{"formula": "ThN (Fm-3m, 8 atoms per cell)", "source": "measured", "conventional cell volume [Å³]": 137.2}
{"formula": "ZnH18C6N2Cl2O2 (P21, 62 atoms per cell, diffraction)", "source": "measured", "conventional cell volume [Å³]": 627.6}
{"formula": "BeNi (CsCl type, Pm-3m, 2 atoms per cell, 50.2 at.% Be)", "source": "measured", "conventional cell volume [Å³]": 17.98}
{"formula": "C (diamond, Fd-3m, 8 atoms per cell)", "source": "measured", "conventional cell volume [Å³]": 45.19}
{"formula": "PbPd3 (L1_2 (AuCu3 type), Pm-3m, 4 atoms per cell)", "source": "measured", "conventional cell volume [Å³]": 64.48}
{"formula": "TbMg2 (MgZn2 type (C14), P63/mmc, 12 atoms per cell)", "source": "measured", "conventional cell volume [Å³]": 315.1}
{"formula": "NdCuO2 (R-3m, hexagonal axes, Z = 3, diffraction)", "source": "measured", "conventional cell volume [Å³]": 203.8}
{"formula": "Ba3B6O11F2 (P21, Z = 2, 296 K, diffraction)", "source": "measured", "conventional cell volume [Å³]": 529.1}
{"formula": "Pu (ε (bcc), Im-3m, 2 atoms per cell, high-temperature phase, above 483 C)", "source": "measured", "conventional cell volume [Å³]": 48}
{"formula": "Pr3Ru4Ge13 (Pr3Rh4Sn13 type, Pm-3n, Z = 2)", "source": "measured", "conventional cell volume [Å³]": 745.9}
{"formula": "H7C3SN2O2 (P-1, Z = 2, 100 K, diffraction)", "source": "measured", "conventional cell volume [Å³]": 311}
{"formula": "Zn2GeO4 (alloy, Fd-3m, Z = 8, synchrotron powder X-ray diffraction)", "source": "measured", "conventional cell volume [Å³]": 583.1}
{"formula": "TlClO4 (Pnma, 24 atoms per cell, diffraction)", "source": "measured", "conventional cell volume [Å³]": 408.4}
{"formula": "SnBi4Te7 (P-3m1, Z = 1)", "source": "measured", "conventional cell volume [Å³]": 400.8}
{"formula": "As2Os (Pnnm, Z = 2)", "source": "measured", "conventional cell volume [Å³]": 100.9}
{"formula": "YFeO3 (orthorhombic perovskite, Pnma, Z = 4, 300 K, Pnma setting, powder XRD)", "source": "measured", "conventional cell volume [Å³]": 224.6}
{"formula": "ErPO4 (I41/amd, 24 atoms per cell, diffraction)", "source": "measured", "conventional cell volume [Å³]": 281.4}
{"formula": "Ga3Cl7 (Pna21, 40 atoms per cell, diffraction)", "source": "measured", "conventional cell volume [Å³]": 1112}
{"formula": "Dy2Tl (P63/mmc, Z = 2, diffraction)", "source": "measured", "conventional cell volume [Å³]": 161.9}
{"formula": "BaFeF4 (Cmc21, 24 atoms per cell, diffraction)", "source": "measured", "conventional cell volume [Å³]": 367.9}
{"formula": "HfC (NaCl type, Fm-3m, Z = 4)", "source": "measured", "conventional cell volume [Å³]": 100.3}
{"formula": "Ni (fcc, Fm-3m, 4 atoms per cell, 298 K)", "source": "measured", "conventional cell volume [Å³]": 43.76}
{"formula": "Cs2KGdCl6 (elpasolite (cubic K2NaAlF6 type), Fm-3m, Z = 4, powder X-ray diffraction)", "source": "measured", "conventional cell volume [Å³]": 1391}
{"formula": "LaB6 (CaB6 type, Pm-3m, 7 atoms per cell)", "source": "measured", "conventional cell volume [Å³]": 72.51}